DFT results

Compound	Space group	Theory	Remark	Result	observed
FeOCl	No. 59	revPBE+D3	D3 may have made this false	local spin moment on Fe 3.43 μ_B	-
L12 FePt3	Pm-3m	HSEsol	-	local spin moment on Fe 3.83 μ_B; local spin moment on Pt 0.57 μ_B	ordered moment = 3.3 μB (for Fe, neutron diffraction)
calcite-type FeBO3	-	B3LYP	-	local spin moment on Fe 4.04 μ_B	ordered moment = 4.7 μB (for Fe, 77 K)